Laboratory data

Task: give the experimental result for Be3Sc2Si6O18 (bazzite, P6/mcc, Z = 2, synthetic).
Answer: unit cell volume 724.2 Å³

Task: give the experimental result for PrH2 (β (fluorite), Fm-3m, Z = 4, 300 K).
Answer: unit cell volume 168 Å³

Q: What unit cell volume has been measured for Zn11Co2 (I-43m, Z = 4, 296 K, diffraction)?
A: 720.6 Å³.

Task: give the experimental result for SmCuSeF (P4/nmm, 8 atoms per cell, diffraction).
Answer: unit cell volume 145.1 Å³